Calculated properties

HfTiAg (space group P4/nmm, no. 129) was studied in DFT-PBEsol, where its volume equals 18 Å^3/atom.
Within optB88-vdW, GdScO3 (space group Pnma) is found to have a volume of 13 Å^3/atom. In the lab, it shows a volume of 12.47 Å³/atom (diffraction).
Within PET-OMAD-S (machine-learned potential), LiHfPtTl (space group F4̄3m, no. 216) is found to have a volume of 17 Å^3/atom.
Within DFT-r2SCAN, SrGa2SiN4 (space group I-42m) is found to have a volume of 12 Å^3/atom.
Within r2SCAN+rVV10, CsCu₂IBrCl (space group P2₁/m, no. 11) is found to have a volume of 29 Å^3/atom.
Ni₄PdPt₄ (space group I4/mmm, no. 139) was studied in DFT-r2SCAN, where its volume equals 13 Å^3/atom.
Within PET-OMAD-S (machine-learned potential), AlB₄N₃P₂ (space group R3m, no. 160) (biaxially strained by -2% in the (0001) plane) is found to have a volume of 9 Å^3/atom.
RbMnCl3·2H2O (space group P-1) was studied in r2SCAN+U, where its volume equals 16 Å^3/atom. Experiment gives it a volume of 16.31 Å³/atom (diffraction).
Within PBEsol+D3(BJ), CsLiMgS₂ (space group I4̄m2, no. 119) is found to have a volume of 23 Å^3/atom.
Ga3AlN4 (space group I-42m) was studied in PET-MAD-S 1.6 (machine-learned potential), where its volume equals 11 Å^3/atom.
Within HSE06+D3, Ca₂Hg₅Cd₅O₁₀(OH)₂Cl₂ (space group R3m, no. 160) is found to have a volume of 16 Å^3/atom.
Within MACE-MPA-0 (machine-learned potential), Ni₂CuAl₄ (space group R3̄m, no. 166) is found to have a volume of 13 Å^3/atom.
BiInS₃ (space group P2₁/m, no. 11) (biaxially strained by -0.8% in the (010) plane) was studied in DFT-PBEsol, where its volume equals 25 Å^3/atom.
Hf2FePtSb2 (space group I-42d) (+2.4% biaxial strain in the (001) plane) was studied in MACE-MPA-0 (machine-learned potential), where its volume equals 21 Å^3/atom.
delta-GaSe (space group P63mc) was studied in HSE06+D3, where its volume equals 25 Å^3/atom. When it is measured, the volume is 24.41 Å³/atom (diffraction).
Within BEEF-vdW, eta-TiNi₃ (space group P6₃/mmc, no. 194) is found to have a volume of 12 Å^3/atom. Experiment gives it a volume of 11.67 Å³/atom (diffraction).
Al₂Hf₂O₇ (space group C2/m, no. 12) was studied in DFT-r2SCAN, where its volume equals 12 Å^3/atom.
Within rVV10, Hf₂TiSeS₅ (space group Cm, no. 8) is found to have a volume of 22 Å^3/atom.
Within SevenNet-0 (machine-learned potential), Ca₂HgO₂I₂ (space group C2/m, no. 12) is found to have a volume of 26 Å^3/atom.
Ba5AgSi2 (space group I4/mcm) was studied in DFT-r2SCAN, where its volume equals 40 Å^3/atom.
K₂Be₂O₃ (space group P2₁/c, no. 14) was studied in DFT-r2SCAN, where its volume equals 13 Å^3/atom.
Eu(SO₄)F (space group Pnma, no. 62) was studied in DFT-r2SCAN, where its volume equals 14 Å^3/atom.
Within DFT-r2SCAN, CoTi6N4 (space group Cmcm) is found to have a volume of 11 Å^3/atom.
indium antimonide (space group P6₃/mmc, no. 194) was studied in SCAN+rVV10, where its volume equals 28 Å^3/atom. Measurements on InSb (F-43m) find a volume of 33.85 Å³/atom (diffraction).